Calculated properties

[GFN1-xTB (tight binding)] diamond cubic Sn, P = 6 GPa: atomic volume = 31.6 Å3/atom; vs measured: Sn (Fd-3m) at ambient pressure: volume 34.19 Å³/atom (diffraction)
[r²SCAN] Tl3VO4 (space group P41): density = 7.71 g/cm³, decomposition energy ΔE_d (compound minus competing phases) = -31 meV atom⁻¹, E_coh per atom = 4.45 eV per atom